DFT results

Crystal	Symmetry	Case	Functional	Remark	Result	expt.
Ba2Bi2O2Se3	C2/m	(001) surface, ending in half a plane of Se over Bi, Se and O, from the bulk band edges	HSE06	-	E_vac − E_VBM 5.25 eV	-
As₀.₃₁Se₀.₃₁S₀.₂₇Si₀.₁₁ glass	-	-	r2SCAN with HSE06's shift	a learned potential made the glass	refractive index at a wavelength of 1550 nm 2.459	-
Rb2AlH2F3	Cmmm	-	r2SCAN shifted to the HSE06 gap	-	long-wavelength index of refraction 1.45; high-frequency relative permittivity 2.11; RI at 589 nm 1.46; long-wavelength birefringence 0.014; Δn at 589 nm 0.017; Abbe number (ν_d) 55	-
CoZrSbO₆	P4₂nm	-	r2SCAN+U	-	root-mean-square displacement of cobalt along the c axis at 298 K 0.057 angstrom; square root of the mean-square displacement (MSD) of Co along an axis normal to c at 298 K 0.070 angstrom; root-mean-square displacement of zirconium along the c axis at 298 K 0.058 angstrom; square root of the mean-square displacement (MSD) of Zr along an axis normal to c at 298 K 0.070 angstrom; root-mean-square displacement of antimony along the c axis at 298 K 0.051 angstrom; square root of the mean-square displacement (MSD) of Sb along an axis normal to c at 298 K 0.056 angstrom	-
MgCu₄Al	F4̄3m	-	r2SCAN	-	average net Bader charge per Mg atom 1.61 e; average net Bader charge per Cu atom -0.57 e; average net Bader charge per Al atom 0.69 e	-
Sr₂CuGaO₃S	P4/nmm	-	HSE06	-	computed smallest direct gap 2.18 eV	band gap = 2.43 eV (powder, diffuse reflectance)
Ca₄Cu₂Al₃	C2/m	-	r2SCAN	-	CIE 1976 lightness 82; CIELAB a* (+ red, − green) 2; colour coordinate b* 6; metric chroma C*_ab 7	-
cerussite (PbCO3)	Pnma	-	r2SCAN	-	static ε_r 26.7	static permittivity = 18.6 (cerussite)
Sr₅InAl₅	P6̄m2	-	r2SCAN	metallic, and in good metals electrons carry most of the heat	bulk/shear modulus ratio 1.67; speed of sound (longitudinal) 4.30 km s⁻¹; v_t 2.48 km s⁻¹; average speed of sound 2.75 km s⁻¹; Debye temperature 266 K; minimum phonon thermal conductivity 0.54 W/(m K)	-
SrBi2Nb2O9	Cmc21	(100) surface, ending in half a plane of O over Bi, from the bulk band edges	r2SCAN	-	E_vac − E_VBM 7.86 eV	-
AgFe(SeO₄)₂	C2/m	temperature: 300 K	r2SCAN+U	-	lattice thermal conductivity along the a axis within a single 100 nm grain 0.94 W/(m K); c-axis lattice thermal conductivity of a single 100 nm grain 0.77 W/(m K)	-
ordered Ge₃.₅Si₃.₅C	P1	B_C center (next to 4 Si), substituted fraction x = 1/4	PBEsol	-	computed ε(lowest unoccupied) − ε(highest occupied) 0.000 eV	-
BaWN₃	P1	-	r2SCAN	-	average net Bader charge per Ba atom 1.50 e; average net Bader charge per W atom 2.44 e; average net Bader charge per N atom -1.31 e	-
(010) CsCu₂Sc₃Te₆ surface	C2/m	top layer CsCu₂Sc₃Te₆, then CsCu₂Sc₃Te₆	r2SCAN+rVV10	-	surface energy 0.62 J m⁻²	-
Ba₂Pd₂SiGe₅	Amm2	[010], [100] shear strain component = +1.2%	PBEsol	-	N(E) within ~0.2 eV of E_F 0.352 states/eV per atom; energy relative to the unstrained structure 0.173 meV per atom; shear stress 0.318 GPa	-
Sc4FeAg3	P4/mmm	-	r2SCAN	-	width of the energy range where the principal components of Re ε differ in sign 0.00 eV; average interband dielectric loss factor ε″ over the 800–2500 nm band 21	-
YbSnTeO₆	P312	-	r2SCAN	-	zz component of the Sn electric-field-gradient tensor in its principal axis system 6.39 ×10²¹ V/m²; (V_xx − V_yy)/V_zz at the Sn site 0.00; zz component of the Te electric-field-gradient tensor in its principal axis system 3.33 ×10²¹ V/m²; (V_xx − V_yy)/V_zz at the Te site 0.00; zz component of the O electric-field-gradient tensor in its principal axis system 9.82 ×10²¹ V/m²; (V_xx − V_yy)/V_zz at the O site 0.92	-
titanium oxybromide	Pmmn	temperature: 600 K	r2SCAN+U+rVV10	-	lattice thermal conductivity along the a axis within a single 100 nm grain 4.0 W/(m K); intragrain lattice thermal conductivity along b for a grain size of 100 nm 6.0 W/(m K); c-axis lattice thermal conductivity of a single 100 nm grain 0.44 W/(m K)	-
CaLa₂HfO₆	R3	-	EV93	doubtful	electron effective mass m* 6.25 m0	-
MnCu3	Pm-3m	(111) surface	r2SCAN	-	work function φ 4.57 eV	-
TlInGaBr₃	P2₁/m	-	r2SCAN+rVV10	-	Tl 6s orbital occupancy per atom 1.9; barycentre of the filled part of the Tl 6s band referenced to the valence band edge E_v -5.19 eV; Tl 6p orbital occupancy per atom 0.8; In 5s orbital occupancy per atom 1.8; barycentre of the filled part of the In 5s band referenced to the valence band edge E_v -3.48 eV; In 5p orbital occupancy per atom 1.0	-
La₃ThNb₈Al₁₆	I4/mmm	-	r2SCAN	-	density 5.59 g/cm³; energy above the convex hull of competing phases 51 meV per atom; cohesive energy of the solid 4.93 eV/atom; density of states at the Fermi energy 0.70 per eV per atom	-
film of Ga(100) on MgTe(101̄0)	-	-	r2SCAN+rVV10 with HSE06 band edges	this method failed a lab check: a barrier's change between two metals on one substrate	E_c − E_F at the interface 1.49 eV; E_F − E_v at the interface 1.63 eV	-
Rb₃Pr₂NdO₆	C2/m	-	r2SCAN	-	m_e* (DOS) 1.4 m0; N_c at 300 K 4e+19 per cm³; energy separation to the next conduction band 0.71 eV; effective mass of holes 3.2 m0; effective hole mass for density of states calculations 12 m0; N_v at 300 K 1e+21 per cm³	-
MgCo₂RuC	P4/mmm	-	r2SCAN	-	modulus of elasticity in shear 78.5 GPa; elastic modulus (E) 206 GPa; Poisson's ratio 0.31; density 7.27 g/cm³; hydrostatic bulk modulus 179 GPa; universal anisotropy 1.5	-
GeSbP	Pm	-	r2SCAN+rVV10	-	phonon free energy F_ph(50 K) 34 meV per atom; phonon free energy F_ph(100 K) 29 meV per atom; phonon free energy F_ph(200 K) 9 meV per atom; phonon free energy F_ph(298 K) -21 meV per atom; phonon free energy F_ph(600 K) -156 meV per atom; phonon free energy F_ph(1000 K) -394 meV per atom	-
C₁₆H₁₁IO	P1	-	rVV10	-	hole effective mass (harmonic mean over directions) 2.094 m0	-
Cu₆TaVSe₈	P4̄m2	-	r2SCAN	-	elastic tensor component C11 69.7 GPa; elastic tensor component C12 28.7 GPa; elastic tensor component C13 18.2 GPa; elastic tensor component C33 80.1 GPa; elastic tensor component C44 20.3 GPa; elastic tensor component C66 30.8 GPa	-
Sr₃ScP₃	Pnma	-	r2SCAN+rVV10	-	constant-volume specific heat capacity at 298 K 0.406 kJ/(kg K)	-
Sr₂CoO₃	Immm	fixed Ca₂CoO₃ cell	r2SCAN	-	softest optical mode frequency at q = 0 (negative if unstable) -169.8 1/cm	-
Hg2STe	R3m	-	PBEsol	-	density 7.775 g/cm³; average nearest-neighbor distance 2.615 angstrom; lattice parameter a 4.384 angstrom; cell length c 21.59 angstrom; mean bond length between the Hg site and its 4 nearest neighbours 2.695 angstrom	-
Ag₅Sb	C2/m	-	r2SCAN	-	absorptive part of the interband relative permittivity at 3 eV 7.9; absorptive part of the interband relative permittivity at 5 eV 4.4	-